Simulation summary

formula, space group, system, theory, remark, result, experiment
Ag2InAlSe4, I-4, "(110) surface, ending in Se over AgIn, from the bulk band edges", r2SCAN+rVV10, -, surface electron affinity 4.77 eV, -
CuZnS2, "P-4m2, tetragonal", -, DFT-r2SCAN, -, average net Bader charge per Cu atom 0.66 e; average net Bader charge per Zn atom 0.94 e; average net Bader charge per S atom -0.80 e, -
Ga2SeS, "R3m, rhombohedral", -0.5% [1-100] uniaxial strain, HSE06+D3(BJ), -, minimum optical phonon frequency ω_min at the Γ point (imaginary modes negative) 24.47 cm⁻¹, -
Na2YF6, "P-62m, hexagonal", -, DFT-HSE06, -, calculated band-gap energy 0.00 eV, -
Mn3BiI3, "Pm, monoclinic", -, DFT-HSE06, not the ground state; doubtful: it relaxed to a cell whose proportions differ from the given one's by over 8%, calculated band-gap energy 0.72 eV, -
RhAs3 (rhodium triarsenide), "Im-3, cubic", -, HSE06+D3, -, volume per atom 18.2 Å^3/atom, volume = 18.86 Å³/atom (diffraction)
Mn6NiPt, "P4/mmm, tetragonal", -, DFT-r2SCAN, -, reflectivity (450 nm) 54 %; reflectivity (550 nm) 53 %; reflectivity (633 nm) 50 %; reflectivity (650 nm) 50 %, -
Ir3Cu, Pmmm, -, DFT-r2SCAN, without LO-TO splitting, highest-frequency Γ mode without LO–TO splitting 226 cm⁻¹, -
RbCuAsCl6, C2, -, r2SCAN+rVV10, -, minimum Cu–Cl interatomic distance 2.23 Å; minimum As–Cl interatomic distance 2.31 Å; minimum Rb–Cl interatomic distance 3.21 Å, -
YCl2, R3m, -, r2SCAN+rVV10, -, shear modulus 16.1 GPa; E 40.4 GPa; Poisson's ratio 0.26; calculated density 3.48 g cm⁻³; hydrostatic bulk modulus 23.1 GPa; universal anisotropy index (5G_V/GR + KV/KR − 6) 3.1, -
(10-1) CsMoO2(NO3)3 surface, "C2, monoclinic", "2 O termination above O (out of ON), ON, N (out of ON) and O, from the bulk band edges", DFT-HSE06, -, surface ionization potential (IP) 9.39 eV, -
MgCu2Zn3, "Cmcm, orthorhombic", -, DFT-r2SCAN, -, free-carrier plasma energy without interband screening 6.91 eV; minimum unscreened ħω_p over polarizations 5.88 eV; lowest plasmon frequency 11.73 eV; localised surface plasmon Q factor (−ε1/ε2) for 633 nm light 0.94; percentage of solar radiation absorbed by an opaque slab 20 %; VLT (10 nm film) 20 %, -
TaNbPt2Ga2, "Pm, monoclinic", -, DFT-r2SCAN, -, electron band mass 0.24 m_e, -
Bi2W2O9, "Pbcn, orthorhombic", tungsten vacancy (VW), r2SCAN with HSE06 band edges, -, number of unpaired electrons in the +2 charge state 0.00; number of unpaired electrons in the +1 charge state 1; number of unpaired electrons in the 0 charge state 0.00; number of unpaired electrons in the -1 charge state 1; number of unpaired electrons in the -2 charge state 0.00; number of unpaired electrons in the -3 charge state 1, -
"In0.0625Al0.3125Ga0.625N/AlN heterojunction, (0001) orientation, at the in-plane lattice constant of AlN", -, -, HSE06 with spin–orbit coupling, -, barrier height for electrons going from the first layer to the second layer 1.303 eV; calculated energy gap of the first layer 3.523 eV; calculated energy gap of the second layer 5.636 eV, -
Ca2Ag2In3, "C2/m, monoclinic", -, DFT-r2SCAN, -, "resistivity × MFP, worst axis 21.0 ×10⁻¹⁶ Ω m²", -
GaN/amorphous Y0.9Be0.1O1.45 interface, -, -, r2SCAN with hybrid band edges, a learned potential made the glass, valence band offset (barrier for holes) 1.291 eV, -
Y2ScZrO, P4/mmm, -, DFT-r2SCAN, -, reflectivity (450 nm) 54 %; reflectivity (550 nm) 57 %; reflectivity (633 nm) 57 %; reflectivity (650 nm) 57 %, -
hexagonal Zr(10-10) grown on monoclinic HfSe3(001), -, -, r2SCAN+rVV10, -, minimum atom–atom distance between film and substrate 2.54 Å; dipole potential step across the interface -0.924 eV, -
Pb9(ClO4)2F16, "R-3, rhombohedral", -, r2SCAN+rVV10, -, average volume of lead atoms by Bader partitioning 21.0 Å³; average volume of chlorine atoms by Bader partitioning 5.2 Å³; average volume of oxygen atoms by Bader partitioning 15.9 Å³; average volume of fluorine atoms by Bader partitioning 13.6 Å³, -
Nb12Pd3In, "Pmmm, orthorhombic", -, DFT-r2SCAN, -, Nb 4d partial density of states at the Fermi level per eV per Nb atom 1.39; Pd 4d partial density of states at the Fermi level per eV per Pd atom 0.52; In 5s partial density of states at the Fermi level per eV per In atom 0.025; In 5p partial density of states at the Fermi level per eV per In atom 0.24, -
La5Sb4S, "I4/m, tetragonal", -, r2SCAN+rVV10, -, DOS at the Fermi level (SOC included) 0.26 per eV per atom, -
2H-MoTe2, P63/mmc, -, evGW0 from r2SCAN, -, evGW0 direct band gap 1.32 eV, smallest direct gap = 1.03 eV (room-temperature photoluminescence)
CuRhP2O7, P21, -, DFT-HSE06, -, calculated smallest valence-to-conduction band separation at the same k-point 2.10 eV, -